Calculated properties

Formula	Space group	System	expt.	Method	Result
TaW2	I4/mmm	-	-	PET-OMAD-S (machine-learned potential)	lowest q = 0 optical phonon frequency ν_opt (minus sign if imaginary) 153.8 1/cm
Cd4SSe2Te	Cm, monoclinic	-2% axial strain in the [010] direction	-	Stillinger-Weber (force field)	energy relative to the unstrained structure 2.550 meV per atom; longitudinal stress in uniaxial tension (+) or compression (−) -1.458 GPa
zinc-blende GaSb	F-43m	+3% uniaxial strain along [111], other dimensions held	-	PBEsol	energy relative to the unstrained structure 7.533 meV per atom; longitudinal stress in uniaxial tension (+) or compression (−) 2.908 GPa
Gd2Mo2C3	C2/m	-	-	PBE	largest atom-resolved magnetic moment 6.85 μB; saturation magnetisation μ_0M_s 1.54 T; unsigned degree of spin polarisation at EF 14 %; min(E_non-FM) − EFM 3 meV per magnetic atom
BN	F-43m	-	BN (hexagonal (layered), P63/mmc): smallest direct gap = 6.42 eV (film, 300 K, photocurrent excitation spectroscopy)	PBE0	computed min. direct gap 11.31 eV
Cs2AgGeBr4Cl2	I4/mmm, tetragonal	-	-	PBEsol with the coupling to phonons	electronic specific heat coefficient γ 4.87 mJ/(mol K²)
MoZrN2	P4/nmm, tetragonal	-	-	PBEsol	lowest q = 0 optical phonon frequency ν_opt (minus sign if imaginary) -177.9 1/cm
GaCrCl3	Cc, monoclinic	-	-	r2SCAN+U	mean atomic volume 24.2 Å^3/atom
Li2TiVO4	Imma	-	-	r2SCAN+U	ΔEf -2.69 eV per atom
L12 scandium trialuminide	Pm-3m, cubic	-	-	PBEsol	mean atomic volume 16.9 Å^3/atom
W7Ta	P-4m2	-	-	LAK	computed band-gap energy 0.00 eV
RuPo2	C2/m, monoclinic	-	-	r2SCAN+rVV10	bulk modulus K 74 GPa
Sr3PBr3	Pm-3m, cubic	-	-	r2SCAN+rVV10	D_calc 3.78 g/cm³; energy relative to competing phases 8 meV per atom; crystal binding energy relative to isolated atoms 4.06 eV per atom
ZrTi2NbN4	P4mm, tetragonal	-	-	MACE-MPA-0 (machine-learned potential)	lowest q = 0 optical phonon frequency ν_opt (minus sign if imaginary) 99.15 1/cm
RbK4BH4	P-4m2, tetragonal	-	-	PBEsol	D_calc 1.17 g/cm³; density of states at the Fermi energy 0.35 per eV per atom
potassium tetrafluoroindate	Cmc21, orthorhombic	-	-	r2SCAN	D_calc 3.67 g/cm³; energy relative to competing phases 13 meV per atom; crystal binding energy relative to isolated atoms 4.05 eV per atom
CsTl2TaSe4	I-42m	-	-	r2SCAN+rVV10	magnetic moment per atom 0.00 μ_B/atom
CsAu	Pm-3m	+2.4% biaxial strain in the (110) plane, other dimensions held	-	PBEsol	energy relative to the unstrained structure 3.870 meV per atom; mean in-plane stress σ∥ (positive = tensile) 0.705 GPa
MnPtF6	R-3, rhombohedral	-	-	HSE06	magnetic moment per atom 0.00 μ_B/atom
Li2CuGaP2	P-4m2, tetragonal	-	-	r2SCAN+rVV10	D_calc 3.94 g/cm³; energy relative to competing phases 45 meV per atom; crystal binding energy relative to isolated atoms 3.46 eV per atom
YCI	C2/m	sheet, 1 layer	-	LDA	cleavage energy 0.13 J/m²
LiCoAl2	P42/mnm, tetragonal	-	-	PBE	mean atomic volume 15.2 Å^3/atom
Ru3Cu	P-6m2	-	-	r2SCAN	DOS near EF (about ±0.2 eV) 0.701 states/eV per atom; mean Fermi velocity ⟨vF⟩ 5.317 10⁵ m/s; polycrystalline shear modulus in the Voigt-Reuss-Hill approximation 127.9 GPa; VRH Young's modulus 331.2 GPa; elastic stiffness constant C11 497.9 GPa; elastic stiffness constant C12 177.8 GPa
Li3SiB2C2	P3m1, trigonal	-	-	r2SCAN	modulus of rigidity (G) 87 GPa; modulus of elasticity 211 GPa